compound, symmetry, system, theory, remark, result, experiment
IrP3(110) with a Hf5Ge3(10-10) overlayer, -, -, r2SCAN+rVV10, -, shortest interatomic distance across the interface 2.50 Å; interface dipole -1.53 eV, -
Y3CaS4, I4/mmm, -, r²SCAN, -, "lightness (L*) 85; a* value -5; b* value 70; CIE 1976 a,b chroma 70", -
AgFeSe2O6, Pna21, -, r2SCAN+U, without LO-TO splitting, top zone-centre optical mode 815 cm-1, -
Cs5GeAs3, Pnma, -, HSE, -, computed Eg^dir 1.29 eV; volumetric mass density 4.35 g cm⁻³; ΔE vs. competing phases -52 meV/atom, -
CaAl2Se4, I422, -, r2SCAN+rVV10, -, rate of change of the band gap with pressure -33.1 meV/GPa; computed ∂Eg/∂(ln V) 1.27 eV; computed slope of the minimum direct gap vs. ln(V/V0) 1.59 eV; bulk modulus 38.5 GPa, -
ULiCsBr6, P-31c, -, HSE, -, largest absolute integrated magnetization in any U atomic sphere 1.94 Bohr magnetons, -
CaRb4Cl6, R-3c, -, r2SCAN+rVV10, -, mean Bader effective charge QB of Rb 0.86 e; mean Bader effective charge QB of Ca 1.57 e; mean Bader effective charge QB of Cl -0.84 e, -
Hf2S3, R-3, -, r²SCAN, -, mean Bader effective charge QB of Hf 1.94 e; mean Bader effective charge QB of S -1.29 e, -
BaYSe2F, P4/mmm, -, r²SCAN, without LO-TO splitting, top zone-centre optical mode 429 cm-1, -
GaY4SbS9, Aea2, -, r²SCAN, -, volume 22 A^3/atom, "volume 21.67 Å³/atom (293 K, diffraction)"
MoKSbO5, P21/c, -, r²SCAN, -, average vibrational frequency of the potassium atoms 127 cm-1; average vibrational frequency of the molybdenum atoms 289 cm-1; average vibrational frequency of the antimony atoms 155 cm-1; average vibrational frequency of the oxygen atoms 414 cm-1, -
strontium gallate (SrGa2O4), P21, "silicon on the gallium site, on the 2a site, fractional coordinates 0.22, 0.67, 0.72", r2SCAN with HSE06 band edges, -, transition level ε(0/+) measured from the VBM 4.75 eV; donor ionization energy (0/+) 0.06 eV, -
SnSbTe3, P21/m, -, r2SCAN+rVV10, -, volumetric mass density 6.391 g cm⁻³; mean NN distance 3.000 Å; cell parameter a 7.303 Å; lattice parameter b 4.260 Å; lattice constant c 10.41 Å; lattice parameter β (conventional cell) 90.52 °, -
YSI, Pmmn, -, rVV10, without LO-TO splitting, top zone-centre optical mode 305 cm-1, -
Ga4Ta2Sc, I4/mmm, -, HSEsol, -, volume 17 A^3/atom, -
OsLi2KBr8, P-1, -, r2SCAN+rVV10, -, hull distance 73 meV/atom; atomization energy per atom 3.01 eV per atom; volumetric mass density 4.15 g cm⁻³; ΔEf with SOC -0.958 eV per atom, -